Calculated properties

Crystal, Symmetry, System, Functional, Remark, Result, lab value
TiPtSi, P2_1/m, -, r2SCAN meta-GGA, -, DOS at the Fermi level (SOC included) 0.35 per eV per atom; E_coh with spin-orbit coupling 5.86 eV atom⁻¹, -
Sr2Pt5Ge3, Ibam, -, r2SCAN meta-GGA, -, Pt–Ge nearest-neighbor distance 2.46 angstrom; Sr–Pt nearest-neighbor distance 3.18 angstrom, -
Dy2O2(CN2), P-3m1, at 300 kelvin, r2SCAN meta-GGA, -, a-axis lattice thermal conductivity 11 W/(m·K); lattice contribution to the b-axis thermal conductivity 11 W/(m·K); c-axis lattice thermal conductivity 6.1 W/(m·K), -
BaPb2P2, R-3m, -, r2SCAN+rVV10, -, volume per atom 29.9 Å³ per atom, -
Nb2PdIn, Pmma, -, r2SCAN meta-GGA, -, real relative permittivity (n² − k²) at 633 nm -1.3; imaginary part of the dielectric constant at a wavelength of 633 nm 22, -
F-43m HoNiSb(110) on F-43m InSb(110), -, -, r2SCAN+rVV10 with HSE06 band edges, 4f levels left out, hole barrier from HoNiSb into InSb 0.22 eV; electron barrier from InSb into HoNiSb 0.54 eV, -
zincblende AgI, -, -, r2SCAN and r2SCAN+rVV10, -, highest infrared-active longitudinal optical mode frequency 120 cm^-1, "AgI (β, wurtzite, P63mc): zone-centre LO phonon 124 cm⁻¹ (single crystal, E1)"
Ta2W2Ru, I4/mmm, -, r2SCAN meta-GGA, -, main component Vzz of the EFG tensor at Ru -4.34 ×10²¹ V/m²; ηQ(Ru) 0.00; modulus of the ruthenium nuclear quadrupole coupling e²Qq/h 48.3 MHz; highest zero-field quadrupole resonance frequency of the Ru nuclei 14.5 MHz, -
CuMnCrO4 (011) surface, Imma, "terminated by a half-occupied layer of Mn, with Cu beneath", r2SCAN meta-GGA, -, outward displacement of the outermost Mn atoms relative to the slab centre -0.05 angstrom, -
BaCdP2O7, P-1, -, r2SCAN meta-GGA, -, energy above the convex hull 0.0 meV/atom; cohesive energy Ec 5.30 eV atom⁻¹; density 4.70 g cm⁻³, -
Ho2CN2O2, P-3m1, under 20 GPa, HSE06 hybrid DFT, "doubtful: the cells may be in different spin or electronic states, so their differences needn't come from the stated change", theoretical bandgap energy 5.01 eV, -
Cu2ZnTeO6, C2/c, -, r2SCAN+U, -, main component Vzz of the EFG tensor at Cu -12.2 ×10²¹ V/m²; ηQ(Cu) 0.51; modulus of the copper nuclear quadrupole coupling e²Qq/h 65.1 MHz; highest zero-field quadrupole resonance frequency of the Cu nuclei 33.9 MHz; main component Vzz of the EFG tensor at Zn 7.41 ×10²¹ V/m²; ηQ(Zn) 0.01, -
C14H15FN4O4, P-1, -, r2SCAN+rVV10, -, H–N nearest-neighbor distance 1.01 angstrom; C–H nearest-neighbor distance 1.08 angstrom; C–O nearest-neighbor distance 1.23 angstrom; C–N nearest-neighbor distance 1.33 angstrom; C–C nearest-neighbor distance 1.35 angstrom; C–F nearest-neighbor distance 1.35 angstrom, -
PNF2, Cmc21, "S on F's site, in the growth that favours it most", r2SCAN+rVV10 with HSE06 band edges, -, formation energy ΔEf with the Fermi level at the center of the bandgap 1.50 eV, -
RbK2Mn2F7, I4/mmm, -, r2SCAN+U, -, magnetization M 0.00 μ_B/atom, -
ErV2Al20, Fd-3m, -, r2SCAN meta-GGA, -, per-axis rms displacement of Er atoms from equilibrium at 0 K 0.036 angstrom; per-axis rms displacement of V atoms from equilibrium at 0 K 0.038 angstrom; per-axis rms displacement of Al atoms from equilibrium at 0 K 0.055 angstrom, -
CoPt2NiAl4, Cmmm, -, PET-OMat-S (machine-learned potential), -, lowest optical phonon frequency at Γ (imaginary shown as negative) 52.10 cm^-1, -
NbVSi4, P2, -, r2SCAN meta-GGA, -, "300 K resistivity of 8-nm-wide square nanowires from r2SCAN, corrected for spin-orbit interaction where applicable 40.6 μΩ·cm; Drude relaxation time at room temperature (r2SCAN, with any spin-orbit correction) 13.9 fs; electrical resistivity due to phonon scattering at 77 K in the Ziman approximation, using r2SCAN with any correction for spin-orbit interaction 3.04 μΩ·cm; ωp (r2SCAN + SOC correction, if any) 2.87 eV; phonon-limited TCR at room temperature (r2SCAN, including any SOC correction) 0.420 % per K; ρ_max/ρ_min over crystal directions 2.09", -
LaAlP2O6, R-3m, at 5 GPa, mTASK, -, theoretical bandgap energy 4.12 eV, -
BaInAlGe2, P3m1, -, r2SCAN meta-GGA, -, enthalpy of formation -0.43 eV atom⁻¹, -
LuYSi2O7, C2, -, r2SCAN meta-GGA, -, elastic tensor component C44 83.9 GPa; elastic tensor component C55 89.9 GPa; elastic tensor component C66 57.3 GPa; elastic tensor component C15 -21.1 GPa; elastic tensor component C25 41.9 GPa; elastic tensor component C35 15.3 GPa, -
LuAgSe2, Pnma, As on Se's site, "r2SCAN, against HSE06's band edges", -, "donor level below the CBM 2.31 eV; EA − EV 0.70 eV; deepest defect transition level, from the nearer of the VBM and CBM 0.70 eV; peak emission energy Eem of the defect 1.59 eV; classical carrier capture barrier ΔEb 2.02 eV", -
Bi2WO6, C2/m, -2% equibiaxial strain in (100), PET-OMAD-S (machine-learned potential), -, volume per atom 13.5 Å³ per atom, unstrained Bi2WO6 (C2/m): volume 14.40 Å³/atom (diffraction)
Cu2HgI4, P-42m, "Ga dopant on a Hg site, site fraction 1/4", DD-RSH-CAM, "doubtful: the run may have ended in a false, metastable or unconverged electronic or spin state", theoretical maximum bandgap in the neighbourhood of the Fermi energy 1.006 eV; theoretical E_gap (HOMO-LUMO) 0.000 eV; net spin magnetisation per cell 0.500 Bohr magnetons; max. atomic spin moment ms 0.161 Bohr magnetons, "Cu2HgI4 (I-42m): band gap 1.96 eV (film, optical measurement)"
CdGeAsSb, Cc, -1% biaxial strain in the (100) plane, PET-OMat-S (machine-learned potential), -, strain energy 1.580 meV/atom; avg. in-plane stress (+ = tension) -0.904 GPa, -
Ta2VN3, P-62c, -, r2SCAN-L, -, "near-Fermi-level density of states (DOS, window half-width ≈ 0.4 eV) 0.245 states/eV per atom", -
Mg3SeS2, Immm, "(010) surface, ending in Mg3SeS2 over Mg3SeS2", r2SCAN meta-GGA, -, surface energy per unit area 0.45 J/m^2, -
Mn3O5, P-1, -, r2SCAN+U, -, volume per atom 10.3 Å³ per atom, -
GaCr4Se8, F-43m, -, HSE06 hybrid DFT, -, theoretical bandgap energy 0.00 eV, -
amorphous SiNaLiOx (Si:Na:Li = 62:20:18), -, -, r2SCAN+rVV10, a learned potential made the glass; this method failed its lab check; its conductivities tend to be low, κ at room temperature in the Allen-Feldman model 0.855 W/(m·K); thermal diffusivity (300 K) 0.438 mm²/s, -
B3AlN4, Amm2, -, r2SCAN meta-GGA, -, lowest optical phonon frequency at Γ (imaginary shown as negative) 325.3 cm^-1, -
MgP4, P21/c, -, DFT (PBEsol), -, volume per atom 19.3 Å³ per atom, volume 19.46 Å³/atom (diffraction)